DFT results

crystal; space group; system; functional; volume [Å³/atom]; experimental value
Sr2NbO4; I4/mmm; uniaxially strained by +2% along [110]; HSE06 hybrid DFT; 14.6; -
CaSiCl6; Fm-3m; -; DFT-LDA; 28.4; -
Ba2SnO4; Fddd; -; SevenNet-l3i5 (machine-learned potential); 20.9; Ba2SnO4 (I4/mmm): volume = 16.17 Å³/atom (diffraction)
InGa3Al2P2As4; P1; -; DFT (PBEsol); 22.7; -
Rb2NaNi2F7; I4/mmm; -; r2SCAN+U; 14.5; -
Al3BP4; Amm2; -; WC; 18.4; -
CsNaLiYBi2; Pbcm; -; r2SCAN meta-GGA; 37.3; -
Ca2ZnO3; P-3m1; -; BEEF-vdW; 12.9; -
Cs2HgUCl6; P21/m; -; r2SCAN+rVV10; 35.6; -
Ba5Ir6O18; Im-3; -; r2SCAN meta-GGA; 14.5; -
CaWO4; I41/a; +1.5% uniaxial strain along [001]; r2SCAN meta-GGA; 13.1; unstrained CaWO4 (I41/a): volume = 13.04 Å³/atom (298 K, diffraction)
InS (indium monosulfide); Fm-3m; -; r2SCAN meta-GGA; 22.4; InS (Pnnm): volume = 23.29 Å³/atom (diffraction)
Li3Cd3Ga2Nb4O8; P-3m1; -; r2SCAN meta-GGA; 12.6; -
Zn3O2(CO3); C2; -; r2SCAN+rVV10; 10.4; -
AuSn3Se4; I4/mmm; -; r2SCAN+rVV10; 24.5; -
PbMgZnF6; P-31c; -; r2SCAN meta-GGA; 14.2; -
S2As2O9; P21/c; under 1.5 GPa pressure; r2SCAN+D3(BJ); 12.9; S2As2O9 (P21/c) at ambient pressure: volume = 14.13 Å³/atom (diffraction)
BaCaMg; I4mm; -1% equibiaxial strain in (110); MS1; 42.0; -
Ag2CrV2Te6; C2/m; -; r2SCAN+rVV10; 26.4; -
YBO3 (yttrium borate); Pnma; -; r2SCAN meta-GGA; 11.4; YBO3 (Cmcm): volume = 10.89 Å³/atom (diffraction)
LiAgNpCl6; P-31c; -; r2SCAN+U; 25.2; -
TlMgYCl6; P312; -; r2SCAN meta-GGA; 30.4; -
AgAuIn4; P-3m1; superlattice period 4 + 4; HSE12s; 22.9; -
Zr2Ni2Sn; Cmmm; -; DFT (PBEsol); 17.1; Zr2Ni2Sn (P4/mbm): volume = 17.05 Å³/atom (diffraction)
C10H16N2O2; P-1; -; rVV10; 8.1; volume = 8.25 Å³/atom (150 K, diffraction)
K2LiCaBr5; Cmc21; -; r2SCAN+rVV10; 30.1; -
Li3FeO2F2; P2/c; -; r2SCAN+U; 8.8; -
CdZn2Te3; Cc; -; PET-OMat-S (machine-learned potential); 31.7; -
HfZrTiNi3PdAs4; Pm; -; r2SCAN meta-GGA; 16.0; -
NiPtSe4; P2/m; -; r2SCAN+rVV10; 19.5; -
Zr6Pd7Ga16; Fm-3m; -; r2SCAN meta-GGA; 16.5; -
SrCu2O2; I41/amd; -; r2SCAN meta-GGA; 14.6; -